calcium ferrite-type CaAl₂O₄ (Pnma, #62) by r²SCAN -> ε(0) 11.1
triclinic tristrontium tetraphosphate (Sr₃P₄O₁₃) (P1̄, #2) by r²SCAN -> ε(0) 9.5
rhombohedral YCuSe₂ (R3̄m, #166) by r²SCAN -> ε(0) 9.7
InAlTe3 (Cc) by r²SCAN -> ε(0) 11.4
orthorhombic CsTlCaO₃ (Cmcm, #63) by r²SCAN0 -> ε(0) 11.5
orthorhombic Ba₃CaTe₄ (Cmmm, #65), (001) biaxial strain, ε = -2% by GGA-PBEsol (remark: doubtful) -> ε(0) 13.6
bismuthinite (Bi2S3) (Pnma) by r²SCAN+rVV10 -> ε(0) 64.7; vs experimental value: static permittivity = 100 (single crystal)
monoclinic K₂Cu₂ThS₄ (C2/m, #12) by r²SCAN -> ε(0) 10.9
B2 strontium monotelluride by r²SCAN and r²SCAN+rVV10 -> ε(0) 23.7
tetragonal Na₂ZnO₂ (I4/mmm, #139) by GGA-PBEsol -> ε(0) 6.5
cubic Ho₃Al₅O₁₂ (Ia3̄d, #230) by r²SCAN -> ε(0) 11.2
La3YS6 (P3m1), -1.5% biaxial strain in the (11-20) plane, other dimensions held by r²SCAN -> ε(0) 17.6
pyrochlore Tm₂Mn₂O₇ by r²SCAN+U and HSE06 -> ε(0) 19.3
rock-salt ScN (Fm-3m) by r²SCAN -> ε(0) 49.9; vs experimental value: ScN (Fm-3m): static permittivity = 29.5 (film, spectroscopic ellipsometry)
Ca3MgO4 (Cmmm) by r²SCAN+D3(BJ) -> ε(0) 16.4; vs experimental value: Ca3MgO4 (alloy, Fm-3m): static permittivity = 10 (film, 15 nm, capacitance-voltage)
orthorhombic perovskite neodymium cobalt oxide by r²SCAN+U -> ε(0) 19.3